Experiment gives CuBr (wurtzite, P63mc, Z = 2, listed as 300 K, but phase stable only at 658-743 K) a unit-cell volume of 95.07 Å³. Experiments find that YCo2B2 (body-centred tetragonal, I4/mmm, Z = 2, polycrystal, XRD Rietveld refinement) has a unit-cell volume of 118.6 Å³. Experiments find that LaYbS3 (Cmcm, 20 atoms per cell, diffraction) has a unit-cell volume of 471.6 Å³. Experiment gives Mn4Nb7Ge8 (Pnma, Z = 4, diffraction) a unit-cell volume of 1191 Å³. Experiment gives Sb2S3 (Pnma, Z = 4, 293 K, diffraction) a unit-cell volume of 487.7 Å³. Experiments find that Cu3Sn (D0_3, Fm-3m, Z = 4) has a unit-cell volume of 228.9 Å³. Experiment gives Cu2FeAl (Fm-3m, Z = 4, polycrystal, X-ray diffraction) a unit-cell volume of 205.9 Å³. Experiment gives Fe3C (cementite, ferromagnetic, Pnma, 16 atoms per cell, powder, 300 K, Pnma setting, energy-dispersive synchrotron XRD) a unit-cell volume of 155.2 Å³. Experiments find that TiCo2 (MgCu2 type (C15), Fd-3m, 24 atoms per cell) has a unit-cell volume of 299.7 Å³. Experiment gives RhF3 (R-3c, hexagonal axes, Z = 6) a unit-cell volume of 278.3 Å³. Experiment gives LiGa (Fd-3m, Z = 8, diffraction) a unit-cell volume of 232.6 Å³. Experiments find that Ag3AuSe2 (β (fischesserite, cI48), I4132, 48 atoms per cell, natural mineral) has a unit-cell volume of 990.1 Å³. Experiment gives MgO (Fm-3m, Z = 4, 300 K, diffraction) a unit-cell volume of 74.81 Å³. Experiment gives K2PAu (Cmcm, 16 atoms per cell, diffraction) a unit-cell volume of 446.4 Å³. Experiments find that LiNbO3 (R3c, hexagonal axes, Z = 6, 297 K) has a unit-cell volume of 318.2 Å³. Experiment gives Nd2Zr2O7 (pyrochlore, Fd-3m, 88 atoms per cell) a unit-cell volume of 1215 Å³. Experiments find that Ba3YbRu2O9 (P63/mmc, 30 atoms per cell, diffraction) has a unit-cell volume of 429.4 Å³. Experiment gives Mn2O3 (cubic bixbyite, Ia-3, Z = 16, 375 K) a unit-cell volume of 835.4 Å³. Experiment gives C16H14IN3O2 (P1, 36 atoms per cell, 293 K, diffraction) a unit-cell volume of 392.5 Å³. Experiments find that Fe4P3H4NO12 (Pnnm, Z = 4, 294 K, diffraction) has a unit-cell volume of 1026 Å³. Experiments find that Sm3RuO7 (Cmcm, 44 atoms per cell, 220 K, diffraction) has a unit-cell volume of 584.7 Å³. Experiments find that V3Si (A15 (beta-W type), Pm-3n, 8 atoms per cell, X-ray diffraction) has a unit-cell volume of 105.2 Å³. Experiments find that Ho (hcp, P63/mmc, 2 atoms per cell, 293 K) has a unit-cell volume of 61.94 Å³. Experiment gives C2HO2Cl3 (P21/c, Z = 4, 105 K, diffraction) a unit-cell volume of 575.4 Å³.